When Cu1 Hg1 I1 S1 [No. 33] is calculated with r2SCAN+rVV10 and r2SCAN (remark: signs depend on the cell's orientation), the piezoelectric strain coefficient (d15) is 16.3 pC/N, the piezoelectric strain coefficient (d24) is 20.2 pC/N, the piezoelectric strain coefficient (d31) is -4.7 pC/N, the piezoelectric strain coefficient (d32) is 5.0 pC/N and the piezoelectric strain coefficient (d33) is 3.7 pC/N.
When Zr2Ag [I4/mmm] is calculated with r2SCAN, the highest mode slope is 2.5 cm-1/GPa, the highest mode Gruneisen parameter is 1.34, the least Gruneisen parameter of modes from 50 cm-1 is 0.9 and the bulk modulus is 107 GPa.
When Ir1 Ti2 V1 [No. 123] is calculated with r2SCAN, the sizes of spin moments (with spin-orbit coupling, V) is 1.49 μB.
When Ba2U2O7 [Imma] is calculated with r2SCAN+U, the bulk over shear modulus is 2.09, the longitudinal sound speed is 4.94 km/s, the transverse sound speed is 2.67 km/s, the mean sound speed is 2.98 km/s, the Debye temperature is 343 K and the minimum lattice thermal conductivity is 0.85 W/(m K).
When a random alloy of V0.067B0.933N [No. 194] is calculated with HSE06, the calculated band gap is 2.42 eV.
When Ni4 Si1 Zn3 [No. 123] is calculated with r2SCAN, the plasma frequency is 5.46 eV, the rms Fermi velocity is 6.03 ×10⁵ m/s, the resistivity times mean free path is 10.9 ×10⁻¹⁶ Ω m², the lowest plasma frequency is 5.13 eV, the highest plasma frequency is 6.07 eV and the resistivity times mean free path along best axis is 10.7 ×10⁻¹⁶ Ω m².
When Mo5 Ta1 V2 [No. 139] is calculated with r2SCAN, the lowest optical phonon at the zone centre (negative if imaginary) is 142.4 cm⁻¹.
We ran r2SCAN on Ga1 Si2 V5 [No. 140] and found that its reflectance (450 nm) is 51 %, its reflectance (550 nm) is 52 %, its reflectance (633 nm) is 54 % and its reflectance (650 nm) is 54 %.
We ran r2SCAN on Au2 Ba1 Si2 [No. 139] and found that its colour CIELAB (L*) is 74, its colour CIELAB (a*) is -3, its colour CIELAB (b*) is -1 and its colour CIELAB (C*) is 3.
We ran r2SCAN on As2 Cu1 Ga3 Se2 [No. 115] and found that its lattice thermal conductivity along a at 300 K by the Boltzmann equation in r2SCAN is 12.37 W/(m K), its lattice thermal conductivity along b at 300 K by the Boltzmann equation in r2SCAN is 12.37 W/(m K), its lattice thermal conductivity along c at 300 K by the Boltzmann equation in r2SCAN is 7.34 W/(m K), its free path beyond which half of the heat is carried at 300 K by the Boltzmann equation in r2SCAN is 143.1 nm, its mean lattice thermal conductivity with one isotope of each element at 300 K by the Boltzmann equation in r2SCAN is 10.84 W/(m K) and its share of the heat-carrying phonons' scattering that is by four-phonon collisions at 300 K by the Boltzmann equation in r2SCAN is 11.9 %.
When F6 In2 O2 [No. 69] is calculated with r2SCAN+rVV10, the other spins edge below the valence band top is 2.75 eV and the other spins edge above the conduction band bottom is 0.03 eV.
We ran HSE06 on Mg1 Nd2 Ni1 O6 [No. 14] (temperature: 300) and found that its lattice thermal conductivity along c at 300 K by the Boltzmann equation in HSE06 is 5.38 W/(m K).
We ran HSE06 on Br5 Mo1 O1 Rb2 [No. 107] and found that its largest spin moment on one atom is 0.483 μB.
When the (11-20) surface of Rb4SSe [R-3m] (8.3 Å film) is calculated with HSE06, the surface ionization energy is 3.82 eV.
When Nb2 Ni1 Rh3 [No. 65] is calculated with r2SCAN, the quadrupole coupling size (Ni) is 8.38 MHz and the highest NQR line (Ni) is 4.32 MHz.
We ran r2SCAN on N7 Zr8 (001) [No. 123] and found that its surface energy is 1.57 J/m2.
We ran r2SCAN+rVV10 on Br1 Ca1 Se1 Tl1 [No. 160] and found that its nearest neighbours (Ca–Se) is 2.90 Å, its nearest neighbours (Ca–Br) is 2.96 Å and its nearest neighbours (Tl–Se) is 3.09 Å.
We ran r2SCAN+rVV10 on As3 In4 S1 [No. 121] and found that its shear modulus is 12 GPa and its Young's modulus is 34 GPa.
We ran HSE06+D3 on KCdGaSb2 [Pnma] and found that its energy of formation is -0.30 eV/atom.
When Rh3 Y2 Zr1 [No. 164] is calculated with r2SCAN+SOC, the density of states within about 0.2 eV of the Fermi level is 0.603 states/eV per atom.
We ran SevenNet-0 (machine-learned potential) on CdIn2SnO6 [R3] and found that its bulk modulus is 143 GPa.
We ran r2SCAN with HSE06 band edges on a C substitutional on O in O9 Te2 V2 [No. 14] (crystallographic site 4e at (0.19, 0.64, 0.95), synthesis conditions most favoring the defect) (remark: further charges may be stable) and found that its formation energy with Fermi level at valence band top (charge -2) is 11.37 eV.
We ran r2SCAN on Cd1 Fe1 O6 Pr1 Zn1 [No. 4] and found that its volume is 11.2 Å³/atom.
When C1 Ga6 Nb10 [No. 162] is calculated with r2SCAN, the shear modulus is 104 GPa, the Young's modulus is 262 GPa, the Poisson ratio is 0.26, the density is 8.25 g/cm³, the hydrostatic bulk modulus is 180 GPa and the universal anisotropy index is 0.16.
We ran r2SCAN+rVV10 with HSE06 band edges on N on S's site in Ga2TeS2 [I41md] (in the growth that favours it most) (remark: further charges may be stable) and found that its formation energy with Fermi level at valence band top (charge +1) is 2.36 eV, its formation energy with Fermi level at valence band top (charge 0) is 2.16 eV and its formation energy with Fermi level at valence band top (charge -1) is 3.00 eV.
We ran HISS on Cu2 Ge1 S2 Te1 [No. 44] and found that its calculated band gap by HISS is 1.34 eV and its calculated excess of the least direct gap over the band gap by HISS is 0.34 eV.
We ran MS-B86bl on an Au substitutional on Si in wurtzite SiC (4.17% Au doping) and found that its net spin moment of the cell is 3 μB and its largest spin moment on one atom is 0.563 μB.
When Cs2 I4 Zn1 [No. 62] is calculated with r2SCAN+rVV10 shifted to the HSE06 gap, the onset of direct absorption at 1 per μm is 4.40 eV, the calculated onset above band gap is 0.04 eV, the onset of direct absorption at 10 per μm is 4.75 eV, the direct absorption at 589 nm is 0.00 per μm and the efficiency of an ideal solar cell 0.5 μm thick by direct absorption is 0.0 %.
We ran r2SCAN on HfTi2Al [Cmcm] and found that its shear modulus is 59.9 GPa, its Young's modulus is 152 GPa, its Poisson ratio is 0.27, its density is 6.99 g/cm³, its hydrostatic bulk modulus is 110 GPa and its universal anisotropy index is 0.43.
When Ag5 O6 Pb2 (10-10) [No. 162] is calculated with r2SCAN, the surface energy is 0.53 J/m2.
We ran r2SCAN shifted to the HSE06 gap + SOC on Li2 Sc1 Te4 Y1 [No. 10] and found that its calculated onset above band gap is 0.79 eV, its onset of direct absorption at 10 per μm is 2.28 eV, its direct absorption at 589 nm is 5.8 per μm and its efficiency of an ideal solar cell 0.5 μm thick by direct absorption is 14.9 %.
When delafossite CuCrO2 is calculated with HSE06+D3, the energy of formation is -1.69 eV/atom. In the lab, it shows a formation enthalpy of -670.8 kJ/mol (delafossite 3R, powder, 298 K, third-law analysis of literature emf data with measured heat capacity).